DFT results

vdW-DF3-opt1 predicts that Ti3Ru4Pt (Pmmm) (remark: doubtful: it includes the strain energy of another functional's geometry) has a formation enthalpy of -0.51 eV/atom.
PBEsol on HSE06 bands+SOC gives holes in AgAlTe2 (I-42d) a highest phonon energy ħω_max of 41 meV.
DFT-r2SCAN predicts that Cs₂Sb₃O(PO₄)₃ (P1̄) (remark: without LO-TO splitting) has a highest-frequency Γ mode without LO–TO splitting of 1159 cm-1.
DFT-r2SCAN predicts that HfZrRuTe (P4/nmm) has a density of 10.42 g/cm^3, a formation energy with respect to competing phases of 548 meV/atom, an energy of cohesion of 5.56 eV/atom and a N(E_F) of 0.64 per eV per atom.
r2SCAN and r2SCAN+rVV10 predicts that Al2SbAs (P-4m2) (remark: signs depend on the cell's orientation) has an electronic contribution to the Pockels coefficient r13 of -1.84 pm/V and an electronic contribution to the Pockels coefficient r51 of -1.80 pm/V.
HSE12s predicts that VCr₃ (Immm) (remark: without LO-TO splitting) has a highest-frequency Γ mode without LO–TO splitting of 366 cm-1.
DFT-r2SCAN gives Ti₄PtBi₂ (I4/mcm) a d_NN(Pt–Pt) of 2.58 Å, a shortest Ti–Pt bond length of 2.69 Å and a shortest Ti–Bi bond length of 2.89 Å.
r2SCAN with HSE06 band edges gives a C-on-O substitution in Cs₂I₄O₁₁ (P2₁/c) (4e (0.06, 0.75, 0.72), μ_i from equilibrium with the host's decomposition phases) a defect formation energy at mid-gap of 4.64 eV.
DFT-r2SCAN gives Pd2Ag (C2/m) a reflectance (λ = 450 nm) of 55 %, a reflectance (λ = 550 nm) of 59 %, a reflectance (λ = 633 nm) of 61 % and a reflectance (λ = 650 nm) of 61 %.
DFT-HSE06 predicts that SrLa₃MgAlO₈ (Amm2) has a magnetization M of 0.00 μB per atom.
DFT (LDA) predicts that NbFeSb (F-43m) has a cell parameter a of 5.846 Å. Measurements on it find a = 5.956 Å (300 K, powder XRD).
DFT-r2SCAN predicts that SrAu6Si (R-3m) has an interband ε_2 averaged over 800–2500 nm of 28.